First-principles data

Task: estimate the r2SCAN+rVV10 result for a silver-for-selenium substitution (Ag_Se) (site 2 of 3) in HfSe3 (space group #11) (1 of 24 replaced).
Answer: a 5.294 angstrom, cell length b 3.727 angstrom, lattice parameter c 9.482 angstrom, mean separation between the doped site and its nearest neighbour (NN) 2.546 angstrom and volume change per atom -1.508 %

Q: What does r2SCAN+D3(BJ) give for ZrNb2MoS8 (space group #44)?
A: The a is 3.333 angstrom, the cell length b is 24.34 angstrom, the lattice parameter c is 5.833 angstrom, the density is 4.418 g/cm3 and the mean NN distance is 2.459 angstrom.

Q: What does r2SCAN give for In7NP3As3 (space group #44)?
A: The a is 4.157 angstrom, the cell length b is 4.158 angstrom and the lattice parameter c is 40.65 angstrom.

Task: estimate the r2SCAN result for a carbon-for-nitrogen substitution (C_N) in La9In3N2 (space group #164) (1 of 4 replaced).
Answer: a 7.293 angstrom, lattice parameter c 8.950 angstrom, mean distance between the dopant and its 6 nearest neighbours 2.570 angstrom and volume change per atom 0.741 %

Task: estimate the r2SCAN result for a sulfur-for-phosphorus substitution (S_P) (site 1 of 2) in Ga4NP3 (space group #25) (1 of 12 replaced).
Answer: a 3.714 angstrom, cell length b 7.418 angstrom, lattice parameter c 5.168 angstrom, mean distance between the dopant and its 4 nearest neighbours 2.412 angstrom and volume change per atom 0.426 %

Q: What does r2SCAN give for Ba3Sr5Ti8O24 (space group #123) (under biaxial strain of +3% in the (110) plane)?
A: The a is 7.959 angstrom, the lattice parameter c is 8.127 angstrom, the density is 5.221 g/cm3, the mean NN distance is 2.100 angstrom, the shortest bond length from Sr to its first coordination sphere is 2.722 angstrom and the longest Sr–neighbour distance in the first coordination sphere is 2.916 angstrom.

Task: estimate the r2SCAN result for Mg2Pt4B (space group #65) (P = 6 GPa).
Answer: a 4.132 angstrom, cell length b 11.77 angstrom, lattice parameter c 4.160 angstrom, density 13.79 g/cm3, mean NN distance 2.277 angstrom and shortest bond length from B to its first coordination sphere 2.066 angstrom

Q: What does optB88-vdW give for NbFeSb (space group F-43m)?
A: The a is 5.956 angstrom.
When NbFeSb (F-43m) is measured, a = 5.949 Å (polycrystal, 95.1% dense, X-ray diffraction).

Q: What does r2SCAN give for NiB (space group Cmcm)?
A: The a is 2.917 angstrom, the cell length b is 7.311 angstrom and the lattice parameter c is 2.962 angstrom.
Measurements on it find a = 2.93 Å (oC8, on the paper's own axes).

Q: What does r2SCAN give for CuZnAs (space group P63mc) (-1.5% biaxial strain in the (11-20) plane)?
A: The a is 4.115 angstrom, the lattice parameter c is 7.036 angstrom, the density is 6.476 g/cm3, the mean NN distance is 2.402 angstrom, the shortest bond length from As to its first coordination sphere is 2.398 angstrom and the longest As–neighbour distance in the first coordination sphere is 2.665 angstrom.

Task: estimate the r2SCAN0 result for A15 Nb3Al (space group #223).
Answer: a 5.183 angstrom
Measurements on it find a = 5.187 Å (Cr3Si type, as cast).

Q: What does r2SCAN give for Zr2Ti3VO2 (space group #44) (-2.4% axial strain in the [010] direction)?
A: The a is 4.646 angstrom, the cell length b is 5.822 angstrom, the lattice parameter c is 8.388 angstrom, the density is 5.986 g/cm3, the mean NN distance is 2.127 angstrom and the shortest bond length from Zr to its first coordination sphere is 2.323 angstrom.

Q: What does r2SCAN give for Ti3Fe2In (space group #123)?
A: The a is 2.913 angstrom, the lattice parameter c is 10.52 angstrom, the density is 6.887 g/cm3, the mean NN distance is 2.602 angstrom and the average distance d_avg from In to the 14 nearest atoms is 3.130 angstrom.

Q: What does HSE06 give for PbSn2Mg2Te5 (space group #107) (+1% axial strain in the [110] direction)?
A: The a is 4.461 angstrom, the lattice parameter c is 30.85 angstrom, the density is 6.120 g/cm3, the mean NN distance is 2.992 angstrom, the shortest bond length from Pb to its first coordination sphere is 3.139 angstrom and the longest Pb–neighbour distance in the first coordination sphere is 3.233 angstrom.

Q: What does HSE06 give for Cs5AgCl4 (space group #139) (-1.6% axial strain in the [001] direction)?
A: The a is 5.083 angstrom, the lattice parameter c is 35.31 angstrom, the density is 3.327 g/cm3, the mean NN distance is 3.474 angstrom, the shortest bond length from Ag to its first coordination sphere is 3.594 angstrom and the longest Ag–neighbour distance in the first coordination sphere is 3.699 angstrom.

Q: What does r2SCAN give for ZrTiN2 (space group #12) (-1.5% axial strain in the [100] direction)?
A: The a is 10.23 angstrom, the cell length b is 3.147 angstrom, the lattice parameter c is 5.464 angstrom, the density is 6.407 g/cm3, the mean NN distance is 2.158 angstrom and the shortest bond length from Ti to its first coordination sphere is 2.125 angstrom.